Measured properties

C4H4ON4 (P21/c, 52 atoms per cell, 293 K, diffraction) | measured | cell volume 615 Å³
H4C5NClO2 (P21/c, 52 atoms per cell, 293 K, diffraction) | measured | cell volume 593 Å³
SrCl2 (Fm-3m, Z = 4, diffraction) | measured | cell volume 340 Å³
WAl12 (Im-3, Z = 2, powder diffraction) | measured | cell volume 436 Å³
Fe2TiO4 (ulvöspinel, Fd-3m, 56 atoms per cell, X-ray diffraction) | measured | cell volume 623 Å³
Na15Sn4 (I-43d, Z = 4, diffraction) | measured | cell volume 2270 Å³
C (P63/mmc, 4 atoms per cell, diffraction) | measured | cell volume 22 Å³
CaPb3 (AuCu3 type, Pm-3m, Z = 1) | measured | cell volume 117 Å³
KLi3PbO4 (P-1, Z = 2, diffraction) | measured | cell volume 222 Å³
Rb5Au3O2 (Pbam, 20 atoms per cell, diffraction) | measured | cell volume 598 Å³
N2H12SiC6OF6 (P21, 56 atoms per cell, 100 K, diffraction) | measured | cell volume 520 Å³
Nd2Ir2O7 (Fd-3m, Z = 8, single crystal, powder and single-crystal XRD) | measured | cell volume 1120 Å³
PtAs2 (cubic pyrite, Pa-3, Z = 4, powder X-ray diffraction refinement) | measured | cell volume 213 Å³
IrSbS (P213, Z = 4, experimental cell quoted from the ICSD) | measured | cell volume 219 Å³
Zr2Ga3 (Fdd2, 40 atoms per cell, diffraction) | measured | cell volume 714 Å³
K3Bi (HT, BiF3 type, Fm-3m, 16 atoms per cell, phase stable above 673 K) | measured | cell volume 683 Å³
Sr3Sn2O7 (Cmcm, 48 atoms per cell, diffraction) | measured | cell volume 678 Å³
Li (γ, cF4, Fm-3m, 4 atoms per cell, cold worked below 72 K) | measured | cell volume 84 Å³
H7SIO10 (P-1, Z = 2, diffraction) | measured | cell volume 394 Å³
CuBiTeO (P4/nmm, 8 atoms per cell, 293 K, neutron powder diffraction) | measured | cell volume 155 Å³
FeS2 (pyrite, Pa-3, 12 atoms per cell) | measured | cell volume 156 Å³
TiPOCl7 (Pbca, 80 atoms per cell, diffraction) | measured | cell volume 2140 Å³
Tb3CrSe6 (Pnnm, Z = 4, 153 K, diffraction) | measured | cell volume 908 Å³
Cu2Sb (Cu2Sb type, P4/nmm, Z = 2) | measured | cell volume 98 Å³
Fe2MnO4 (spinel, Fd-3m, 56 atoms per cell) | measured | cell volume 608 Å³
RbCl (NaCl structure, Fm-3m, Z = 4, x-ray diffraction) | measured | cell volume 284 Å³
BaReH9 (P63/mmc, Z = 2, powder, X-ray diffraction) | measured | cell volume 226 Å³
AgCrSe2 (hexagonal delafossite-type, polar R3m, R3m, hexagonal axes, Z = 3, 300 K, hexagonal setting, powder X-ray diffraction) | measured | cell volume 249 Å³
DyCo3B2 (P6/mmm, 6 atoms per cell, diffraction) | measured | cell volume 67 Å³
TlBS2 (R-3m, hexagonal axes, Z = 18, diffraction) | measured | cell volume 1480 Å³
CuZn (β' (B2), Pm-3m, Z = 1, stable below about 450 °C) | measured | cell volume 26 Å³
C11H20N2O3 (P1, Z = 1, 298 K, diffraction) | measured | cell volume 311 Å³